Computed values

crystal; space group; system; experiment; functional; remark; calculated smallest direct gap [eV]
cubic PtZrGe; F-43m, #216; biaxial ε∥ = -2%, (111) plane; -; GW (G₀W₀@PBE); -; 2.301
wurtzite zinc sulfide; P6_3mc, #186; +3% (0001) biaxial strain, out-of-plane dimension fixed; unstrained ZnS (P63mc): band gap = 3.87 eV; HSE06; -; 3.271
orthorhombic CsO3Cl; Pmn2_1, #31; -; -; r2SCAN; -; 5.789
Cu2O; Pn-3m; +1.5% biaxial strain in the (001) plane; unstrained Cu2O (Pn-3m): band gap = 2.1 eV (298 K); GW (G₀W₀@LDA); -; 1.319
mixed-valence perovskite AuCsI3; -; -; optical gap = 1.31 eV (distorted perovskite, optical reflectivity); PBE; -; 0.486
trigonal ordered Sc0.5Ga0.5N; P3m1, #156; same cell size and shape as ScAlN2; -; HSE06; -; 3.731
rhombohedral scandium oxide; R-3c, #167; P = 6 GPa; Sc2O3 (bixbyite, Ia-3) at ambient pressure: band gap = 6.3 eV; PBE; -; 4.441
α-lithium aluminate; R-3m, #166; P = 1.5 GPa; -; PBE; -; 6.377
hexagonal NbNaO2; P6_3/mmc, #194; -; -; LDA; -; 1.683
tetragonal ordered In0.5Sc0.5N; P-4m2, #115; same cell size and shape as InGaN2; -; PBE; -; 2.383
zinc selenide; -; P = 1.5 GPa; ZnSe (cubic, F-43m) at ambient pressure: band gap = 2.67 eV (300 K); PBEsol; -; 1.320
rhombohedral ordered Ge0.5Si0.5C; R3m, #160; biaxial ε∥ = +2.4%, (0001) plane; -; PBE0@PBE; -; 3.482
orthorhombic NbTaO5; Pmc2_1, #26; ε = -4.5% along [100], all other strain components zero; -; PBEsol; -; 1.801
monoclinic ordered Hf0.5Zr0.5S2(010) surface; P2_1/c, #14; slab thickness = 6.3 Å; -; HSE06@PBE; -; 3.278
YAl3B2N6; Cm; -; -; PBE0@PBE; -; 3.025
trigonal InScYN3; P3m1, #156; applied [11-20]–[0001] shear of +3.6%; -; HSEsol; -; 3.104
tetragonal lead titanate; P4mm, #99; biaxial ε∥ = +0.75%, (001) plane; -; PBE; doubtful: it relaxed to a cell whose proportions differ from the given one's by over 8%; 2.920
gallium nitride; -; -3% [0001] uniaxial strain; unstrained GaN (P63mc): band gap = 3.34 eV; AM05; -; 1.984
aluminum antimonide; -; -; smallest direct gap = 2.2 eV (zincblende, 300 K); PW91; -; 1.408
trigonal ZnBeS2; P3m1, #156; biaxial ε∥ = +3%, (0001) plane; -; GW (G₀W₀@PBE); -; 4.558
tetragonal ordered Zr0.5Hf0.5O2; P-4m2, #115; -; -; HSE06@PBE; -; 6.402
aluminum nitride; -; biaxial ε∥ = +2%, (0001) plane; unstrained AlN (2H, P63mc): band gap = 6.2 eV (300 K); PBEsol; -; 3.674
trigonal Ge5Si; P3m1, #156; -; -; GW (G₀W₀@PBE); doubtful: the step to a band edge, which was taken from another method's bands, may not hold here; 0.982
MgCdBeS3; P3m1; -; -; PBEsol; -; 2.075
rhombohedral ordered In0.5Al0.5N; R3m, #160; -; In0.5Al0.5N (alloy, wurtzite, P63mc): optical gap = 2.56 eV (film, sputtered on sapphire, degenerate n-type 10^20-10^21 cm-3, Burstein-Moss shifted); PBEsol; -; 0.803
tetragonal ordered In0.5Ga0.5N; I-42d, #122; -; In0.5Ga0.5N (alloy, wurtzite, P63mc): band gap = 1.75 eV (film, 295 K, optical absorption); r2SCAN; -; 0.808
MgZn2O3; I-4m2; +2% biaxial strain in the (100) plane, other dimensions held; MgZn2O3 (alloy, P63mc): band gap = 3.99 eV (film, optical transmission); r²SCAN+D3(BJ); -; 1.823
GeSSe; P3m1; -1% uniaxial strain along [0001]; -; HSE06; -; 1.455
orthorhombic Pb2SbTaO6; Amm2, #38; -; -; HSE06@PBE; -; 1.669
InTe; P63/mmc; -; InTe (P63/mmc): band gap = 1.8 eV (film, 2 layers, scanning tunnelling spectroscopy); PBE+D3(BJ); -; 0.317
tetragonal ZrPb3O5; I4/mcm, #140; -; -; PBE0@PBE; -; 3.393
gallium telluride; -; nanosheet, double layer, interlayer rotation 180°, Te at the Ga top site; -; PBE0@PBE; -; 2.579